Computed values

LaCrAsO (space group P4/nmm)
functional: r2SCAN meta-GGA
highest phonon frequency: 520 cm-1
mean phonon frequency: 207 cm-1
Debye temperature of the mean phonon frequency: 398 K
widest phonon gap: 24 cm-1
zero point energy: 38.6 meV/atom
isochoric specific heat at 298 K: 0.320 J/(g K)

fcc Ir (space group Fm-3m, no. 225)
functional: r2SCAN meta-GGA
highest phonon frequency: 197 cm-1
mean phonon frequency: 145 cm-1
Debye temperature of the mean phonon frequency: 279 K
widest phonon gap: 0 cm-1
zero point energy: 27.0 meV/atom
isochoric specific heat at 298 K: 0.124 J/(g K)
expt.: Debye temperature = 420 K (cubic)

CuBa2AsO (space group P21/m, no. 11)
functional: r2SCAN+rVV10
highest phonon frequency: 450 cm-1
highest longitudinal phonon frequency at gamma: 450 cm-1
mean phonon frequency: 145 cm-1
Debye temperature of the mean phonon frequency: 278 K
widest phonon gap: 102 cm-1
zero point energy: 26.9 meV/atom

CuAgS (space group Cmcm, no. 63)
functional: r2SCAN meta-GGA
highest phonon frequency: 362 cm-1
highest longitudinal phonon frequency at gamma: 311 cm-1
mean phonon frequency: 153 cm-1
Debye temperature of the mean phonon frequency: 293 K
widest phonon gap: 66 cm-1
zero point energy: 28.4 meV/atom

VP4 (space group C2/c, no. 15)
functional: r2SCAN meta-GGA
highest phonon frequency: 511 cm-1
mean phonon frequency: 307 cm-1
Debye temperature of the mean phonon frequency: 590 K
widest phonon gap: 28 cm-1
zero point energy: 57.2 meV/atom
isochoric specific heat at 298 K: 0.587 J/(g K)

CuSrSbOSe2 (space group P21/m, no. 11)
functional: r2SCAN meta-GGA
highest phonon frequency: 639 cm-1
highest longitudinal phonon frequency at gamma: 635 cm-1
mean phonon frequency: 163 cm-1
Debye temperature of the mean phonon frequency: 313 K
widest phonon gap: 243 cm-1
zero point energy: 30.3 meV/atom

BiSb2Te3 (space group P-3m1, no. 164)
functional: r2SCAN+rVV10
remark: may be too low, without LO-TO splitting
highest phonon frequency: 176 cm-1

Ag2BaGeSe4 (space group I222, no. 23)
functional: r2SCAN+rVV10
highest phonon frequency: 289 cm-1
highest longitudinal phonon frequency at gamma: 289 cm-1
mean phonon frequency: 122 cm-1
Debye temperature of the mean phonon frequency: 234 K
widest phonon gap: 58 cm-1
zero point energy: 22.7 meV/atom

Ba5Y8Zn4O21 (space group I4/m)
functional: r2SCAN meta-GGA
highest phonon frequency: 607 cm-1
highest longitudinal phonon frequency at gamma: 599 cm-1
mean phonon frequency: 277 cm-1
Debye temperature of the mean phonon frequency: 532 K
widest phonon gap: 0 cm-1
zero point energy: 51.6 meV/atom

SrCl2·2H2O (space group C2/c, no. 15)
functional: r2SCAN+rVV10
highest phonon frequency: 3602 cm-1
highest longitudinal phonon frequency at gamma: 3602 cm-1
mean phonon frequency: 864 cm-1
Debye temperature of the mean phonon frequency: 1657 K
widest phonon gap: 1670 cm-1
zero point energy: 160.7 meV/atom

BaGeB2Se6 (space group P1, no. 1)
functional: r2SCAN meta-GGA
highest phonon frequency: 637 cm-1
highest longitudinal phonon frequency at gamma: 627 cm-1
mean phonon frequency: 229 cm-1
Debye temperature of the mean phonon frequency: 438 K
widest phonon gap: 196 cm-1
zero point energy: 42.5 meV/atom

BaAgAuSnSe4 (space group C2)
functional: r2SCAN+rVV10
highest phonon frequency: 248 cm-1
highest longitudinal phonon frequency at gamma: 248 cm-1
mean phonon frequency: 114 cm-1
Debye temperature of the mean phonon frequency: 218 K
widest phonon gap: 31 cm-1
zero point energy: 21.2 meV/atom

MnI2 (space group P-3m1, no. 164)
functional: r2SCAN+U+rVV10
highest phonon frequency: 201 cm-1
highest longitudinal phonon frequency at gamma: 199 cm-1
mean phonon frequency: 97 cm-1
Debye temperature of the mean phonon frequency: 186 K
widest phonon gap: 6 cm-1
zero point energy: 18.0 meV/atom

HfO2 (space group Pca21)
functional: r2SCAN meta-GGA
highest phonon frequency: 789 cm-1
highest longitudinal phonon frequency at gamma: 789 cm-1
mean phonon frequency: 367 cm-1
Debye temperature of the mean phonon frequency: 705 K
widest phonon gap: 0 cm-1
zero point energy: 68.3 meV/atom
expt.: HfO2 (P21/c): Debye temperature = 484 K (polycrystal, from elastic constants, from sonic-resonance elastic moduli)

ScLiO2 (space group I41/amd, no. 141)
functional: r2SCAN meta-GGA
highest phonon frequency: 767 cm-1
highest longitudinal phonon frequency at gamma: 767 cm-1
mean phonon frequency: 363 cm-1
Debye temperature of the mean phonon frequency: 697 K
widest phonon gap: 0 cm-1
zero point energy: 67.6 meV/atom

NiKCl3 (space group P63cm, no. 185)
functional: r2SCAN+U
highest phonon frequency: 290 cm-1
mean phonon frequency: 149 cm-1
Debye temperature of the mean phonon frequency: 286 K
widest phonon gap: 0 cm-1
zero point energy: 27.7 meV/atom
isochoric specific heat at 298 K: 0.580 J/(g K)